Within r2SCAN+rVV10, C18H14F4N2O2 [P-1, #2] is found to have a bulk modulus of 18 GPa.
gamma-FeO(OH) [Cmc21] was studied in r2SCAN+U+rVV10, where its bulk modulus equals 101 GPa. In the lab, FeO(OH) (Pnma) shows a bulk modulus of 111 GPa (compression to 24.5 GPa at room temperature).
Within GGA-PBEsol, HfNbTi2C4 [Pmm2, #25] is found to have a bulk modulus of 274 GPa.
Within PET-MAD-S 1.6 (machine-learned potential), InGa2NSb2 [Cm, #8] is found to have a bulk modulus of 62 GPa.
Within optB86b-vdW, Reuss's bound, as under hydrostatic pressure, β-GaS [P63/mmc, #194] is found to have a bulk modulus of 29 GPa. As measured, it has a bulk modulus of 37 GPa.
CaTeO3 [P21/c, #14] was studied in r²SCAN, where its bulk modulus equals 29 GPa.
MgLa2O4 [Imma, #74] was studied in GGA-PBEsol, where its bulk modulus equals 94 GPa.
Within r²SCAN, TiMn2Ga3 [Cmmm, #65] is found to have a bulk modulus of 100 GPa.
Within PET-OMat-S (machine-learned potential), Co3PtAl2 [Cm, #8] is found to have a bulk modulus of 161 GPa.
In4GeS3 [I4/mmm, #139] was studied in r²SCAN, where its bulk modulus equals 67 GPa.
Rh4IrPt7 [P-3m1] was studied in r²SCAN, where its bulk modulus equals 284 GPa.
Within PET-OMat-S (machine-learned potential), Ag2BrI [P4/mmm, #123] is found to have a bulk modulus of 35 GPa.
CaPtAl5 [P4/mmm, #123] was studied in r²SCAN, where its bulk modulus equals 89 GPa.
Sr2Ni4SbAs3 [P-4m2] was studied in r²SCAN, where its bulk modulus equals 96 GPa.
Within r2SCAN+rVV10, AgZr4Se8 [R-3m, #166] is found to have a bulk modulus of 42 GPa.
LuPdGa2 [Cmcm, #63] was studied in r²SCAN, where its bulk modulus equals 114 GPa.